{"compound": "Ca3Mg3Zn2", "space_group": "P-62m, hexagonal", "method": "PBEsol+D3", "computed band gap [eV]": 0.0}
{"compound": "TiPt2S5Se", "space_group": "P3m1, trigonal", "system": "biaxial ε∥ = +1%, (0001) plane", "method": "M06-SX", "computed band gap [eV]": 0.9}
{"compound": "YAu2Zn4", "space_group": "P4_2/mnm, tetragonal", "method": "r2SCAN meta-GGA", "computed band gap [eV]": 0.0}
{"compound": "PbVO3Cl", "space_group": "Pnma", "method": "r2SCAN+D4", "computed band gap [eV]": 2.5, "expt.": "band gap 2.25 eV (powder, diffuse reflectance)"}
{"compound": "PuICl2", "space_group": "Cmcm, orthorhombic", "method": "r2SCAN+rVV10", "computed band gap [eV]": 0.6}
{"compound": "LiZn3InS5", "space_group": "P1, triclinic", "method": "r2SCAN+rVV10", "computed band gap [eV]": 2.4}
{"compound": "rokühnite (H4FeO2Cl2)", "system": "+3% uniaxial strain parallel to [001]", "method": "r2SCAN meta-GGA", "remark": "doubtful: the cells may be in different spin or electronic states, so their differences needn't come from the stated change", "computed band gap [eV]": 1.0}
{"compound": "Ga2SbP", "space_group": "R3m, rhombohedral", "method": "HSE06 hybrid DFT", "remark": "without spin-orbit coupling", "computed band gap [eV]": 0.2}
{"compound": "CuAuSn", "space_group": "R-3m", "system": "on the lattice of CuInSn", "method": "HSE06 hybrid DFT", "computed band gap [eV]": 0.0}
{"compound": "Ta2VTe6", "space_group": "C2/m, monoclinic", "method": "r2SCAN+rVV10", "computed band gap [eV]": 0.0}
{"compound": "Sc2Ag4Zn3", "space_group": "Fmmm", "method": "r2SCAN meta-GGA", "computed band gap [eV]": 0.0}
{"compound": "AgMg2GaS4", "space_group": "I-42m, tetragonal", "method": "an optimally tuned hybrid with spin-orbit coupling", "computed band gap [eV]": 4.0}
{"compound": "CsSc2Cl7", "space_group": "P2_1/m, monoclinic", "method": "HSE06 hybrid DFT", "computed band gap [eV]": 4.7}
{"compound": "YAsSe", "space_group": "P4/nmm, tetragonal", "method": "HSE06 hybrid DFT", "computed band gap [eV]": 0.0}
{"compound": "SrTa2Si4O14", "space_group": "Cmm2, orthorhombic", "method": "r2SCAN meta-GGA", "computed band gap [eV]": 4.3}
{"compound": "Pt5Sn", "space_group": "C2/m", "system": "(100) surface, 4.2 Å film", "method": "HSE06 hybrid DFT", "computed band gap [eV]": 0.0}